First-principles data

(C6H18N2)Cl2 (P-1, #2) by r²SCAN => r2SCAN-calculated gap in the absence of spin-orbit effects 6.02 eV
Y2NiPt4Al3 (P-4m2, #115) by r²SCAN => plasma energy ħω_p 3.91 eV, Fermi velocity vF (rms) 4.58 ×10⁵ m/s, bulk resistivity × electron mean free path 15.4 ×10⁻¹⁶ Ω m², lowest free-carrier plasma energy 2.93 eV, largest principal plasma frequency 4.32 eV, resistivity scaling figure of merit ρλ for the best axis 12.9 ×10⁻¹⁶ Ω m²
Ca2Al3InO8 (Pm, #6) by r2SCAN+D4 => orientationally averaged electronic relative permittivity εr,∞ 3.279, directionally averaged long-wavelength refractive index 1.811
CoRu2Ir3 (P2_1/m, #11) by r²SCAN => average Bader charge of Co 0.42 e, average Bader charge of Ru 0.23 e, average Bader charge of Ir -0.29 e
Ba3RuO7 (P4/mbm, #127) by r²SCAN => ρλ figure of merit along the worst transport axis 381 ×10⁻¹⁶ Ω m²
a-Na25O50B25 by r2SCAN+rVV10 (remark: a learned potential made the glass) => harmonic lattice specific heat CV at 100 K 0.480 J/g·K, harmonic lattice specific heat CV at 150 K 0.663 J/g·K, harmonic lattice specific heat CV at 200 K 0.797 J/g·K, harmonic lattice specific heat CV at 250 K 0.902 J/g·K, harmonic lattice specific heat CV at room temperature 0.988 J/g·K, harmonic lattice specific heat CV at 400 K 1.12 J/g·K
MgRhAu2 (I4/mmm, #139) by r²SCAN => N(EF) 0.71 per eV per atom
Mg6SnO8 (Fm-3m, #225), T/K = 600 by r²SCAN => third-order anharmonic force in classically sampled thermal configurations as a percent of the harmonic force 20, % of heat-carrying phonon scattering from 4ph processes 9, coherence contribution to lattice thermal conductivity in percent 15
InGa3P2As2 (R3m) by r²SCAN => average volume per atom 23 Å^3/atom
CaGa2O4 (Fd-3m, #227), T/K = 300 by r²SCAN => wavenumber below which modes carry 50% of the heat in a polycrystal with 100 nm grains 81 cm⁻¹, wavenumber below which modes carry 90% of the heat in a polycrystal with 100 nm grains 241 cm⁻¹
CrPSe4 (C2/m, #12), T/K = 300 by r2SCAN+rVV10 => median vg of heat-carrying phonons along the κ_max direction 1.9 km/s, median τ of heat-carrying phonons along the κ_max direction 30 ps
SrCaAu2As2 (P-3m1, #164) by r²SCAN => average Bader charge of Sr 1.47 e, average Bader charge of Ca 1.48 e, average Bader charge of Au -0.72 e, average Bader charge of As -0.75 e
Ti5Pd4P4 (I4/m, #87) by r²SCAN => real part of the dielectric constant at a wavelength of 633 nm -0.30, imaginary part of the relative permittivity at 633 nm 20
RbCdP (P6_3/mmc, #194) by r2SCAN+rVV10 => n(Rb 4p) per atom summed over filled states 6.0, barycentre of the filled part of the Rb 4p band referenced to the valence band edge Ev -11.81 eV, n(Cd 4d) per atom summed over filled states 10, barycentre of the filled part of the Cd 4d band referenced to the valence band edge Ev -8.74 eV, n(P 3p) per atom summed over filled states 4.7, barycentre of the filled part of the P 3p band referenced to the valence band edge Ev -1.79 eV
NaAlS2 (R-3m, #166) by PBEsol => ΔHf -1.0 eV/atom
L10 PdZn (P4/mmm) by r²SCAN => average volume per atom 14 Å^3/atom [measured: volume = 14.06 Å³/atom (diffraction)]
Mg2Ag9In (P4/mmm, #123) by r²SCAN => colour parameter L* 89, CIE a* 5, CIELAB b* 12, chroma (C*ab) 13
Pt2SSe (P-4m2, #115), uniaxial [110] strain of -1% by r²SCAN => total energy per atom referenced to zero strain 0.219 meV/atom, uniaxial tensile stress (negative in compression) -0.337 GPa
MgZr(SO4)3 (R3c, #161), holes by r2SCAN with spin–orbit coupling (remark: The holes are so heavy that they may hop rather than move in bands, which the calculation assumes) => S (300 K, doping 1e+18 cm⁻³) 696 μV K⁻¹, S (300 K, doping 1e+19 cm⁻³) 498 μV K⁻¹, S (300 K, doping 1e+20 cm⁻³) 305 μV K⁻¹, S (300 K, doping 1e+21 cm⁻³) 140 μV K⁻¹
TaCu2Al (P4mm) by HSE06 (remark: doubtful: it includes the strain energy of another functional's geometry) => ΔHf -0.1 eV/atom
LiAgCo2F8 (Cmmm, #65) by HSE06 => magnitude of the largest Co magnetic moment within atomic spheres 3.12 μ_B, magnitude of the largest F magnetic moment within atomic spheres 0.15 μ_B, magnitude of the largest Ag magnetic moment within atomic spheres 0.13 μ_B
RbBeScTe3 (Cmcm, #63) by r2SCAN+rVV10 shifted to the HSE06 gap => theoretical optical absorption onset relative to Eg 0.12 eV, E_onset (direct absorption, α = 10/μm) 2.35 eV, direct absorption coefficient at 589 nm 4.1 per μm, ideal PCE at 0.5 μm absorber thickness (direct transitions only) 26.0 %
TlBiTe2 (R-3m, #166) by r2SCAN+rVV10 => energy above the ground-state hull 0.0 meV/atom, cohesive energy 2.82 eV/atom, mass density 8.00 g/cm^3, ΔEf with SOC -0.262 eV/atom [measured: density = 8.15 g/cm³ (X-ray density)]
Pd(SO4)2 (C2/m), at 600 K by r2SCAN+rVV10 => κ-weighted median phonon speed 2.7 km/s, median relaxation time of heat-carrying phonons 1.8 ps